First-principles data

C10H24BrN2NaO5 [C2], electrons as charge carriers / HSE06+SOC / Seebeck coefficient (1e+18 cm⁻³ doping, 300 K) -510 uV/K / Seebeck coefficient (1e+19 cm⁻³ doping, 300 K) -316 uV/K / Seebeck coefficient (1e+20 cm⁻³ doping, 300 K) -158 uV/K / Seebeck coefficient (1e+21 cm⁻³ doping, 300 K) -89 uV/K
C28H22O2S4 [P21/c] / r2SCAN+D3(BJ) / lowest optical-branch frequency at the BZ center (negative for an imaginary mode) 19.10 cm^-1
amorphous Si11Sb8Se81 (at.%) / a learned potential (remark: the network and its density may be an artifact of the potential) / mass density (ρ) 4.024 g/cm^3 / atomic number density 31.557 atoms/nm³
Ti3W2C4N [Pmma] / r2SCAN meta-GGA / calculated density 9.50 g/cm^3 / energy above the convex hull of competing phases 3 meV atom⁻¹ / cohesion energy 7.40 eV per atom / N(E_F) 0.29 per eV per atom
wurtzite-derived Mg2SbN3 [Cmc21] / r2SCAN meta-GGA / phonon free energy F_ph(50 K) 75 meV atom⁻¹ / phonon free energy F_ph(100 K) 74 meV atom⁻¹ / phonon free energy F_ph(200 K) 68 meV atom⁻¹ / phonon free energy F_ph(298 K) 54 meV atom⁻¹ / phonon free energy F_ph(600 K) -21 meV atom⁻¹ / phonon free energy F_ph(1000 K) -174 meV atom⁻¹
I4/mmm Pt2Si(101) on I41/amd LuPO4(100) / r2SCAN+rVV10 with HSE06 band edges (remark: this method failed a lab check: a barrier's change between two metals on one substrate) / E_c − E_F at the interface 3.96 eV / E_F − E_v at the interface 4.33 eV
NbRh2Zn [I4/mmm] / r2SCAN meta-GGA / volume 15 Å^3/atom
CoAs2O6 [P-31m] / r2SCAN+U / stiffness matrix element C11 389 GPa / stiffness matrix element C12 168 GPa / stiffness matrix element C13 75.1 GPa / stiffness matrix element C33 213 GPa / stiffness matrix element C44 60.3 GPa / stiffness matrix element C15 -2.8 GPa
HfCo3Zn2 [P4/mmm] / DFT (PBEsol) / enthalpy of formation -0.2 eV per atom
TiVFeCo [F-43m] / TASK (remark: doubtful) / calculated band gap 0.0 eV
Li9Ge4 [Cmcm] / r2SCAN meta-GGA / calculated band gap 0.0 eV
LaNi2SbP [P4/nmm] / r2SCAN meta-GGA / unscreened plasma energy of the conduction electrons 3.44 eV / minimum unscreened ħω_p over polarizations 2.34 eV / lowest plasmon frequency 16.00 eV / fraction of incident sunlight absorbed by an opaque specimen 47 % / visible light transmittance of a 10 nm film 30 % / hyperbolic bandwidth 0.00 eV
alpha-P4S3 [Pnma] / rVV10 / a-axis length 10.508 angstrom / b-axis lattice constant 9.593 angstrom / unit cell dimension c 13.562 angstrom [experimental value: a = 10.456, b = 9.548, c = 13.625 Å (diffraction, on the paper's own axes)]
InTeS [Cmcm] / r2SCAN+rVV10 / absorption cross section per unit volume of a small sphere in water from 400 to 700 nm 9.8 μm²/μm³ / absorption cross section per unit volume of a small sphere in water from 700 to 1350 nm 7.3 μm²/μm³
C22H30O4S2Si2 [P-1] / r2SCAN+rVV10 / energy above hull (E_hull) 332 meV atom⁻¹ / cohesion energy 4.58 eV per atom / calculated density 1.35 g/cm^3
YSc5Ni6 [Cmmm] / r2SCAN meta-GGA / imaginary part of the dielectric constant due to interband transitions at 3 eV 12 / imaginary part of the dielectric constant due to interband transitions at 5 eV 10
Nb4SiC3 MAX phase(10-10) / r2SCAN meta-GGA / work function 3.8 eV
TiCr2B4 [Immm] / r2SCAN meta-GGA / bulk resistivity times mean free path along the axis where the product is largest 18.1 ×10⁻¹⁶ Ω m²
Cs2Ag2HfSe3S [P1] / HSE06 hybrid DFT / calculated band gap 2.7 eV
ordered Cd0.5Zn0.5Te [Cm], missing tellurium atom, crystallographic site 2a located at 0.44, 0, 0.79 / r2SCAN+rVV10 with HSE06 band edges / transition level (+2/0) above E_v 0.51 eV / transition level (+2/0) below E_c 1.33 eV / transition level (0/−2) above E_v 1.50 eV / transition level (0/−2) below E_c 0.33 eV
crystalline NbZr on amorphous Al2O3 / r2SCAN meta-GGA (remark: a learned potential made the glass) / work function of the metal surface exposed by separating the interface 3.990 eV / unrelaxed W_sep 3.629 J m-2
Tl3CrBr6 [P21/c] / r2SCAN+U+rVV10 / onset of opposite-spin states below the top of the valence band 0.02 eV / fully spin-polarised energy range at the bottom of the conduction band 1.33 eV
ordered W0.5Mo0.5Al [P4mm] / DFT-LDA / calculated band gap 0.0 eV
Na4ZnCr3O8 [R-3m] / r2SCAN+U / net magnetic moment μ 0.5 μ_B/atom
Ag2BeSiTe4 [I-4] / r2SCAN+rVV10 shifted to the HSE06 gap / calculated absorption threshold measured from the band-gap energy 0.37 eV / threshold energy for direct absorption of 10 per micrometer 2.42 eV / optical absorption coefficient for vertical transitions at a wavelength of 589 nm 1.4 per μm / ideal PCE at 0.5 μm absorber thickness (direct transitions only) 18.7 %
clinopyroxene ZnSiO3 [C2/c] / r2SCAN meta-GGA / enthalpy of formation -2.5 eV per atom [experimental value: formation enthalpy -1262 kJ/mol (monoclinic, 298 K)]
Cu2ZnIn2S5 [Cm] / r2SCAN shifted to the HSE06 gap / static refractive index n(0) 2.63 / electronic contribution to the dielectric constant 6.89 / refractive index at 589 nm 2.76 / static electronic birefringence 0.090 / birefringence at a wavelength of 589 nm 0.183 / threshold energy for direct absorption of 1 per micrometer 1.26 eV
RbRa2IO6 [R-3] / r2SCAN meta-GGA / V_zz at the I nucleus -0.048 ×10²¹ V/m² / quadrupole asymmetry parameter for iodine 0.00 / abs(C_Q) for I 0.802 MHz / highest-frequency I NQR line 0.241 MHz / V_zz at the O nucleus 13.3 ×10²¹ V/m² / quadrupole asymmetry parameter for oxygen 0.09
C2H2BrN3 [Pbca] / r2SCAN+rVV10 shifted to the HSE06 gap / static refractive index n(0) 1.74 / electronic contribution to the dielectric constant 3.02 / refractive index at 589 nm 1.76 / static electronic birefringence 0.207 / birefringence at a wavelength of 589 nm 0.222 / V-number 41
Co3Be2Si [P-3m1] / r2SCAN meta-GGA / unscreened plasma energy of the conduction electrons 5.29 eV / minimum unscreened ħω_p over polarizations 5.18 eV / lowest plasmon frequency 22.68 eV / fraction of incident sunlight absorbed by an opaque specimen 45 % / visible light transmittance of a 10 nm film 25 % / hyperbolic bandwidth 0.00 eV
Fe4P6ON12 [I-43m] / r2SCAN meta-GGA / energy above hull (E_hull) 0.0 meV atom⁻¹ / cohesion energy 4.86 eV per atom / calculated density 3.77 g/cm^3
FrCsPtH2 [P4/nmm], 4/4 SL / HSE06 hybrid DFT / volume 28 Å^3/atom